Within r2SCAN+rVV10, PaO2F (P3m1) is found to have a heat of formation of -3.89 eV/atom.

Within r²SCAN, Ta2ReIr5B (P4/nmm) is found to have an incompressibility of 338 GPa.

Within PET-OMat-S+D3(BJ) (machine-learned potential), Al2AsP (P-4m2) is found to have a mixing energy relative to AlP and AlAs in the F-43m structure of 5.660 meV/atom.

K2P3 (Fmmm) was studied in GW (G0W0@r2SCAN), where its calculated VBM–CBM gap equals 1.97 eV.

Within HSE, Li2YScSe4 (R-3m) is found to have a net magnetic moment μ of 0.00 μ_B/atom.

Within r²SCAN, NbRh2B2 (P31) is found to have a net magnetic moment μ of 0.00 μ_B/atom.

Within LDA, NaTaN2 (R-3m) is found to have a hole conductivity effective mass (directional harmonic mean) of 0.340 m₀.

AlBN2 (R3m) was studied in GGA-PBEsol, where its elastic stiffness coefficient c33 equals 673.4 GPa, its elastic stiffness coefficient c44 equals 120.2 GPa, its Poisson's ratio from the Hill-averaged bulk and shear moduli equals 0.264, its empirically predicted hardness HV equals 21.37 GPa, its longitudinal acoustic velocity (polycrystalline average) equals 11.51 km/s and its transverse sound velocity vt of the polycrystalline aggregate equals 6.517 km/s.

CsRbSn2 (C2/c) was studied in r²SCAN, where its average volume per atom equals 46.9 Å³ per atom.

Measurements on unstrained BaSe (NaCl type, Fm-3m) find a band gap of 3.42 eV (single crystal, 2 K, indirect, X conduction band to Γ valence band). Within HSE06@PBE, rock-salt barium selenide (+2% biaxial strain parallel to (001), zero out-of-plane strain) is found to have a calculated VBM–CBM gap of 2.75 eV.

Within r²SCAN, cubic potassium hexahydridosilicate is found to have a ρ of 1.60 g cm⁻³, a decomposition energy (negative if stable) of -84 meV/atom and a crystal binding energy relative to isolated atoms of 2.52 eV/atom.

GaSiS (R-3m) was studied in HSE, where its calculated Eg (direct) equals 1.85 eV, its ρ equals 3.12 g cm⁻³ and its decomposition energy (negative if stable) equals 24 meV/atom.

Within r2SCAN+D3(BJ), a Bi_Se center (site 3 of 4) in InGa3Se4 (P3m1) (1 in every 16 substituted) (remark: doubtful: the moment doesn't fit the electron count, so bands are partly filled on this k-mesh) is found to have a cell spin magnetic moment of 0.778 μ_B and a largest local magnetic moment (spin contribution) of 0.120 μ_B.

Cs2SrV4O12 (P4/mmm) was studied in r2SCAN+rVV10, where its incompressibility equals 57 GPa.

Measurements on unstrained ZnTe (F-43m) find a volume of 28.22 Å³/atom (diffraction). cubic zinc telluride (+0.5% equibiaxial strain in (001)) was studied in GGA-PBEsol, where its average volume per atom equals 28.0 Å³ per atom.

Ca2PdPb (Fm-3m) was studied in GGA-PBE, where its calculated VBM–CBM gap equals 0.00 eV.

In the lab, TiAl (phase not stated) shows a resistivity of 48.5 μΩ cm (fused sample). γ-titanium aluminide (P4/mmm) was studied in GGA-PBEsol, where its phonon-limited basal-plane resistivity at 300 K equals 16.65 μΩ cm, its ρph(300 K) along c equals 30.88 μΩ cm, its λ equals 0.435 and its average distance an electron travels between collisions at 300 K equals 5.133 nm.

Within r²SCAN, Co7Ni (R-3m) is found to have a maximum local moment m_max of 1.94 μ_B, a saturation magnetization of 1.82 T, an abs((N_↑ − N_↓)/(N_↑ + N_↓)) at EF of 62 % and an energy by which FM order is favored over the best competing order of 76 meV per magnetic atom.

Within PET-OMat-S (machine-learned potential), CaNi2P2 (I4/mmm) is found to have a heat of formation of -0.87 eV/atom.

Al3BC (P63/mmc) was studied in r2SCAN+rVV10, where its ρ equals 2.86 g cm⁻³ and its crystal binding energy relative to isolated atoms equals 5.24 eV/atom.

Within GGA-PBEsol, rock-salt hafnium carbide (Fm-3m) (+2% biaxial strain parallel to (001), zero out-of-plane strain) is found to have a calculated VBM–CBM gap of 0.00 eV.

A neutral Vac_P center (site 5 of 5) in In2Ga2AlP5 (Cm) (supercell size: 30 atoms, reference: pure elements) was studied in GGA-PBEsol, where its defect formation enthalpy ΔHf equals 3.04 eV.

Within r²SCAN, tetragonal silicon disulfide (I-42d) is found to have an electron band mass of 0.53 m₀.

Within HSE, CsTlSe (P63mc) is found to have a calculated VBM–CBM gap of 2.11 eV.

Within r²SCAN, CaRe2Si2 (I4/mmm) is found to have a net magnetic moment μ of 0.00 μ_B/atom.

Within a learned potential, quasi-harmonic to first order, on a structure that the potential relaxed and DFT didn't, Li5Pd6P6 (Im-3m) is found to have an αc (300 K, MLIP) of 15.9 10⁻⁶/K.

Within HSE, OsAsTe (P21212) is found to have a calculated VBM–CBM gap of 1.31 eV.

PrMgIn6 (Fm-3m) was studied in r2SCAN+rVV10, where its average volume per atom equals 25.3 Å³ per atom.

2H-SiGe (-0.8% equibiaxial strain in (0001)) was studied in GFN1-xTB (tight binding), where its electron band mass equals 0.25 m₀.

the H2N–Si–NH–Si–NH2 surface dimer under −2% strain was studied in r2SCAN ΔSCF with a full core hole, where its N 1s binding energy shift equals 0.30 eV.

NiAs-type VP (P63/mmc) was studied in GGA-PBEsol, where its basal-plane ρλ equals 15.11 10⁻¹⁶ Ω m² and its ρλ figure of merit for c-axis transport equals 12.88 10⁻¹⁶ Ω m².

In the lab, CuAlSe2 (chalcopyrite, I-42d) shows a band gap of 2.67 eV (298 K). Within HSE, CuAu-ordered copper aluminum diselenide (P-4m2) is found to have a calculated VBM–CBM gap of 1.91 eV.